We ran r²SCAN+rVV10 on K2CdSbH (space group P21/m) and found that its average electron effective mass is 0.28 m_0.
When interstitial N in amorphous Hf2Si2O5N2 (mean over sites) is calculated with r2SCAN (remark: the same calculation in HSE06 failed its lab check in oxides; a learned potential made the glass), the E(+1/0) - E_VBM is 1.22 eV, the E(0/-1) - E_VBM is 1.54 eV, the E(-1/-2) - E_VBM is 1.94 eV, the E(-2/-3) - E_VBM is 1.30 eV, the E(+1/-1) - E_VBM is 1.38 eV and the E(0/-2) - E_VBM is 1.74 eV.
We ran r2SCAN on hexagonal LaY2Si6 (lanthanum yttrium silicide) (space group P6/mmm, no. 191) and found that its reflectance at 450 nm is 62 %, its reflectance at 550 nm is 67 %, its reflectance at 633 nm is 69 % and its reflectance at 650 nm is 70 %.
We ran r2SCAN on orthorhombic Ca3Ni2As3 (calcium nickel arsenide) (space group Cmcm, no. 63) and found that its ε′(633 nm) is 1.7 and its imaginary dielectric function ε_2(633 nm) is 6.7.
We ran HSE06 on rhombohedral Mg3BeS2Se2 (space group R3m, no. 160) and found that its theoretical smallest direct gap is 3.571 eV.
We ran r²SCAN+rVV10 on tetragonal AgIn5Te8 (silver indium telluride) (space group P-42m, no. 111) and found that its mean Ag on-site force constant is 50 N/m, its mean In on-site force constant is 111 N/m and its mean Te on-site force constant is 97 N/m.
We ran HSE06+D3(BJ) on monoclinic VPtSe3Te (space group Pm, no. 6) and found that its net spin moment is 0.17 Bohr magnetons per atom.
When holes in rhombohedral MgZrO3 (magnesium zirconium oxide) (space group R-3, no. 148) is calculated with HSE06 + spin-orbit coupling, the S (600 K, doping 1e+18 cm⁻³) is 869 μV/K, the S (600 K, doping 1e+19 cm⁻³) is 670 μV/K, the S (600 K, doping 1e+20 cm⁻³) is 472 μV/K and the S (600 K, doping 1e+21 cm⁻³) is 273 μV/K.
When tetragonal La-Ir-Sn compound LaIr2Sn2 (space group P4/nmm, no. 129) is calculated with r2SCAN, the La 5d PDOS at E_F (states/eV/La atom) is 0.68, the La 4f PDOS at E_F (states/eV/La atom) is 0.080, the Ir 5d PDOS at E_F (states/eV/Ir atom) is 0.45, the Sn 5s PDOS at E_F (states/eV/Sn atom) is 0.039 and the Sn 5p PDOS at E_F (states/eV/Sn atom) is 0.36.
When tetragonal Rb4AsCl (space group I41/amd, no. 141) is calculated with r²SCAN+rVV10, the m*_DOS (electrons) is 0.20 m_0, the N_c at 300 K is 2.3e+18 cm⁻³, the energy separation to the next conduction band is 1.10 eV, the m_h* is 2.8 m_0, the m_dh* is 5.0 m_0 and the N_v at 300 K is 2.8e+20 cm⁻³.
When monoclinic LiYbP4O12 (space group C2/c, no. 15) is calculated with r2SCAN, the spin splitting between the valence band edges is 0.20 eV and the opposite-spin conduction band edge above the CBM is 5.58 eV.
We ran TASK on monoclinic Bi2Hg3S2Cl8 (space group C2/m, no. 12) (cell and ions relaxed in r2SCAN+rVV10) and found that its theoretical band-gap energy is 4.05 eV. In the lab, Bi2Hg3S2Cl8 (C2/m) shows a band gap of 3.26 eV (optical measurement).
When holes in BaAg2GeSe4 (space group I222) is calculated with r²SCAN + spin-orbit coupling (remark: The undoped crystal's own electrons and holes change the coefficient by 10 μV/K or more up to 10¹⁸ per cm³ at 600 K and up to 10¹⁹ at 900 K, and the second set's often at heavier doping and lower temperature too. Those values hang on the gap, and on giving electrons and holes the same relaxation time. r2SCAN usually makes a gap too narrow. HSE06 gives these bands a gap of 0.93 eV), the S (900 K, doping 1e+18 cm⁻³) is 69 μV/K, the S (900 K, doping 1e+19 cm⁻³) is 270 μV/K and the S (900 K, doping 1e+20 cm⁻³) is 146 μV/K.
We ran r2SCAN on the (102) surface of Cu4TiS4 (space group I-42m) (ending in Cu4TiS4 over Cu4TiS4) and found that its vertical relaxation of surface titanium (negative towards the centre of the slab) is 0.07 Å.
We ran r2SCAN on tetragonal Ca-Au-Ga compound CaAu8Ga4 (space group I4/mmm, no. 139) and found that its ε_2^inter(3 eV) is 6.8 and its ε_2^inter(5 eV) is 5.2.
When tetragonal Na2AgBr2Cl (space group I4/mmm, no. 139) is calculated with r²SCAN+rVV10 shifted to the HSE06 gap, the refractive index perpendicular to the c axis at 589 nm is 1.84 and the RI at 589 nm (along c) is 1.87.